Simulation summary

With r2SCAN+rVV10, we obtain for hexagonal Ba$_{3}$SrIrPt$_{3}$ (P6$_{3}$/mmc, no. 194) a V/N of 29.1 A^3/atom.

With r2SCAN meta-GGA, we obtain for trigonal K$_{5}$Ni$_{2}$Sn$_{7}$As$_{6}$ (P3m1, no. 156) a V/N of 27.9 A^3/atom.

Calculations on tetragonal Si$_{2}$GeC (P$\bar{4}$m2, no. 115) with GFN1-xTB (tight binding) yield a V/N of 16.3 A^3/atom.

With r2SCAN+D4, we obtain for LiBr (P63/mmc) a V/N of 23.9 A^3/atom. Measurements on LiBr (Fm-3m) find a volume of 20.81 Å³/atom (diffraction).

Calculations on AlZrTe (P4/nmm) with r2SCAN+rVV10 yield a V/N of 22.2 A^3/atom.

With PET-OMAD-S (machine-learned potential), we obtain for TiNbC2 (I41/amd) a V/N of 10.5 A^3/atom.

With r2SCAN+U, we obtain for FeAuF6 (Fm-3m) a V/N of 16.1 A^3/atom.

With r2SCAN+rVV10, we obtain for galenobismutite (PbBi$_{2}$S$_{4}$) a V/N of 25.0 A^3/atom. In the lab, it shows a volume of 24.86 Å³/atom (diffraction).

Calculations on rock-salt GeSe (at 1 GPa) with WC yield a V/N of 21.3 A^3/atom. When GeSe (Pnma) at ambient pressure is measured, the volume is 22.57 Å³/atom (diffraction).

Calculations on orthorhombic EuNiO$_{3}$ perovskite with r2SCAN meta-GGA yield a V/N of 10.7 A^3/atom.

With r2SCAN meta-GGA, we obtain for orthorhombic Ta$_{2}$CSi (Pmm2, no. 25) a V/N of 14.4 A^3/atom.

Calculations on monoclinic NiBi$_{6}$Br (Cm, no. 8) with r2SCAN+rVV10 yield a V/N of 31.5 A^3/atom.

With r2SCAN+rVV10, we obtain for orthorhombic Cs$_{2}$TeSe$_{2}$ (Pmmn, no. 59) a V/N of 38.1 A^3/atom.

With DFT (PBEsol), we obtain for Li3VO4 (I-42m) a V/N of 10.5 A^3/atom. Measurements on Li3VO4 (Pmn21) find a volume of 10.65 Å³/atom (diffraction).

With r2SCAN meta-GGA, we obtain for orthorhombic Na$_{6}$Cd$_{2}$S$_{5}$ (Imm2, no. 44) a V/N of 24.9 A^3/atom.

Calculations on trigonal ScInN$_{2}$ (P3m1, no. 156) ((0001) in-plane biaxial strain of -1%) with DFT (PBE) yield a V/N of 15.2 A^3/atom.

With DFT-LDA, we obtain for trigonal AlB$_{2}$N$_{2}$P (P3m1, no. 156) ((0001) in-plane biaxial strain of +0.75%) a V/N of 9.4 A^3/atom.

With r2SCAN meta-GGA, we obtain for rhombohedral EuTaN$_{2}$ (R$\bar{3}$m, no. 166) a V/N of 12.8 A^3/atom.

With DFT (PBEsol), we obtain for pyrite-type MgTe2 (Pa-3) a V/N of 28.6 A^3/atom. Measurements on it find a volume of 28.89 Å³/atom (diffraction).

Calculations on monoclinic Li$_{3}$CoF$_{5}$ (P2$_{1}$, no. 4) with r2SCAN+U yield a V/N of 9.2 A^3/atom.

Calculations on trigonal Li$_{2}$HfF$_{6}$ (P$\bar{3}$1m, no. 162) with r2SCAN meta-GGA yield a V/N of 10.9 A^3/atom. As measured, it has a volume of 11.06 Å³/atom (293 K, diffraction).

With r2SCAN meta-GGA, we obtain for cubic Sr$_{3}$EuO$_{4}$ (Pm$\bar{3}$m, no. 221) a V/N of 17.0 A^3/atom.

Calculations on TiS (P-6m2) with GFN1-xTB (tight binding) yield a V/N of 15.7 A^3/atom. In experiments on TiS (R-3m), the volume is 14.86 Å³/atom (diffraction).

With HSE06 hybrid DFT, we obtain for orthorhombic Cs$_{3}$TaSe$_{4}$ (Pnma, no. 62) a V/N of 41.2 A^3/atom.

Calculations on monoclinic RbAlW$_{2}$O$_{8}$ (P2, no. 3) with r2SCAN meta-GGA yield a V/N of 16.1 A^3/atom.

With PET-MAD-S 1.6 (machine-learned potential), we obtain for orthorhombic Sc$_{2}$InN$_{3}$ (Immm, no. 71) a V/N of 11.8 A^3/atom.

With DFT (PBEsol), we obtain for dhcp Al ((0001) in-plane biaxial strain of +1%) a V/N of 16.5 A^3/atom. When unstrained Al (Fm-3m) is measured, the volume is 16.60 Å³/atom (diffraction).

Calculations on trigonal Ir$_{2}$BeGe$_{2}$ (P$\bar{3}$m1, no. 164) with r2SCAN meta-GGA yield a V/N of 14.5 A^3/atom.

With r2SCAN meta-GGA, we obtain for ZrWC (P3m1) a V/N of 14.4 A^3/atom.

Calculations on delafossite AgInO$_{2}$ (R$\bar{3}$m, no. 166) ((0001) in-plane biaxial strain of -0.5%) with PET-MAD-S 1.6+D3(BJ) (machine-learned potential) yield a V/N of 14.5 A^3/atom. Measurements on unstrained AgInO2 (R-3m) find a volume of 14.63 Å³/atom (diffraction).

With r2SCAN meta-GGA, we obtain for layered LiFeO2 (R-3m) a V/N of 9.1 A^3/atom.

Calculations on tetragonal Cs$_{3}$MnF$_{7}$ (P4/mbm, no. 127) with r2SCAN+U yield a V/N of 19.7 A^3/atom. Measurements on it find a volume of 19.84 Å³/atom (diffraction).